First-principles data

Compound & Space group & System & Functional & Remark & Result & experiment \\
\hline
orthorhombic VTiO4 & Pmmm & - & GGA-PBEsol & - & volume 10.0 Å³ per atom & - \\
monoclinic CrP2O6 & C2/c & - & r2SCAN+U & - & average atomic basin volume of chromium from Bader analysis 10.2 Å³; average atomic basin volume of phosphorus from Bader analysis 2.8 Å³; average atomic basin volume of oxygen from Bader analysis 15.1 Å³ & - \\
tetragonal Bi2NiY & P4/nmm & - & r²SCAN & - & free-carrier plasma energy without interband screening 4.44 eV; lowest bare plasma energy over all polarisations 2.77 eV; lowest plasmon excitation energy 14.77 eV; solar energy absorption of an opaque layer 39 %; visible transmittance T_vis at a film thickness of 10 nm 28 %; hyperbolic window width 0.00 eV & - \\
rhombohedral InYSe3 & R3m & - & r2SCAN+rVV10 and r2SCAN & - & stiffness matrix element C11 75.9 GPa; stiffness matrix element C12 31.1 GPa; stiffness matrix element C13 19.4 GPa; stiffness matrix element C33 49.5 GPa; stiffness matrix element C44 10.8 GPa; stiffness matrix element C14 0.3 GPa & - \\
monoclinic Co2Na7O6 & Cc & - & r2SCAN+U & - & stiffness matrix element C44 25.4 GPa; stiffness matrix element C55 18.8 GPa; stiffness matrix element C66 16.3 GPa; stiffness matrix element C15 -5.0 GPa; stiffness matrix element C25 -8.3 GPa; stiffness matrix element C35 -4.8 GPa & - \\
C10H12N2O8S2 & P-1 & -1% biaxial strain in the (001) plane & HSE06+D3 & - & volume 10.2 Å³ per atom & unstrained C10H12N2O8S2 (P-1): volume = 10.53 Å³/atom (diffraction) \\
Sr3MnSnO7 & I4mm & - & HSE06 & not the ground state & maximum spin magnetic moment on a single atom 2.743 μ_B & - \\
cubic Rh3LuC & Pm-3m & - & r²SCAN & - & plasma energy ħω_p 1.59 eV; root-mean-square Fermi velocity 4.30 ×10⁵ m/s; λ × ρ0 104 ×10⁻¹⁶ Ω m² & - \\
trigonal PuLiCsCl6 & P-31c & - & r2SCAN+rVV10 & - & site-resolved magnetic moment (Pu) 3.85 μ_B & - \\
orthorhombic Ag2YF5 & Pnma & - & r²SCAN & - & vibrational Helmholtz energy A_vib at 50 K 36 meV per atom; vibrational Helmholtz energy A_vib at 100 K 32 meV per atom; vibrational Helmholtz energy A_vib at 200 K 13 meV per atom; vibrational Helmholtz energy A_vib at 298 K -16 meV per atom; vibrational Helmholtz energy A_vib at 600 K -147 meV per atom; vibrational Helmholtz energy A_vib at 1000 K -379 meV per atom & - \\
trigonal ordered Zr1.5Ti0.5CSn & P3m1 & uniaxial strain ε = +1.2% along [11-20] & mTASK & - & calculated electronic band gap 0.00 eV & - \\
Fm-3m PbS(100) on I4/mmm Ca4As2O(001) & - & - & r2SCAN+rVV10 with HSE06 band edges & - & valence band lineup (PbS measured from Ca4As2O) 0.368 eV & - \\
HfGaAl2 & Fmmm & - & r²SCAN & - & volume 17.0 Å³ per atom & - \\
monoclinic ordered CsCuCdSe1.5S0.5 & Cm & under uniaxial strain of +2.25% in the [100] direction, other dimensions fixed & r²SCAN & - & electron effective mass m* 0.31 m_e & - \\
cubic RuYCsH6 & F-43m & - & GGA-PBEsol & doubtful & electron effective mass m* 1.55 m_e & - \\
P63/mmc Pm(0001) on Pnma LaLuO3(111) & - & - & r2SCAN+rVV10 & this method failed a lab check: work of separation & interfacial work of separation 1.65 J/m2 & - \\
B19 PtV & - & - & GGA-PBEsol & without LO-TO splitting & maximum zone-center phonon frequency (no LO-TO splitting) 267 cm-1 & - \\
rhombohedral Ni3Co & R-3m & (0001) biaxial strain, ε∥ = +2.4%, ε⊥ = 0 & EAM (force field) & without LO-TO splitting & maximum zone-center phonon frequency (no LO-TO splitting) 297 cm-1 & - \\
monoclinic Ra2PuO10P2 & C2/m & - & HSE06 & - & calculated electronic band gap 3.05 eV & - \\
tetragonal EuSb2O4I & P4/mmm & - & r²SCAN & - & formation enthalpy -1.87 eV/atom & - \\
rhombohedral RhPb4Sb3O13 & R3m & - & r2SCAN+SOC & - & magnitude of the valence-band spin splitting 0.00 meV; spin-splitting energy ΔE (CB) 0.00 meV; linear spin-splitting coefficient of the conduction band 0.05 eV Å & - \\
monoclinic AlLaCaSiN4 & P21 & - & an estimate of Ce³⁺'s light (r2SCAN+U ΔSCF and a learned potential's force constants) & - & Ce(III) luminescence Stokes shift (est.) 0.22 eV; predicted full width at half maximum of each of the two Ce³⁺ emission sub-bands at 300 K 193 meV & - \\
orthorhombic Ga5Co6Ge & Cmmm & spin polarization neglected & r²SCAN & - & average DOS within approximately ±0.4 eV of the Fermi level 0.688 states/eV per atom & - \\
ScZrSi & P-62m & - & r²SCAN & - & net magnetic moment μ 0.00 μB/atom & - \\
rhombohedral IrNi2La & R-3m & - & r²SCAN & - & bulk modulus B 124 GPa & - \\
hexagonal Al6ZrSc2 & P6/mmm & - & PET-OMat-S (machine-learned potential) & without LO-TO splitting & maximum zone-center phonon frequency (no LO-TO splitting) 395 cm-1 & - \\
Lu6UO12 & R-3 & - & r²SCAN & - & stiffness matrix element C15 8.2 GPa & - \\
monoclinic HfSc2SiO7 & Cm & neutral missing Hf atom (V(Hf)), pure-element reservoirs, 44-atom supercell & r²SCAN & - & formation energy E_f 17.13 eV & - \\
CaSnO3 & Cmcm & holes & r2SCAN+SOC & - & Seebeck coefficient α for a doping density of 1e+18/cm³ at 600 K 862 μV K⁻¹; Seebeck coefficient α for a doping density of 1e+19/cm³ at 600 K 664 μV K⁻¹; Seebeck coefficient α for a doping density of 1e+20/cm³ at 600 K 466 μV K⁻¹; Seebeck coefficient α for a doping density of 1e+21/cm³ at 600 K 268 μV K⁻¹ & - \\
triclinic C4H5N3I2 & P-1 & - & r2SCAN+rVV10 & - & E_hull 389 meV per atom; atomisation energy per atom 4.16 eV/atom; mass density 2.99 g/cm^3; E_form (SOC) 0.116 eV/atom & - \\
SrSn3S4 & Pm & - & r2SCAN+rVV10 & - & electric field gradient Vzz at Sr -3.74 ×10²¹ V/m²; Sr quadrupolar asymmetry parameter ηQ 0.91; absolute value of eQV_zz/h at the strontium nucleus 27.6 MHz; highest nuclear quadrupole resonance frequency of strontium 4.27 MHz & - \\
trigonal ordered AlP0.5Sb0.5 & P3m1 & - & SCAN0 & - & calculated electronic band gap 1.86 eV & - \\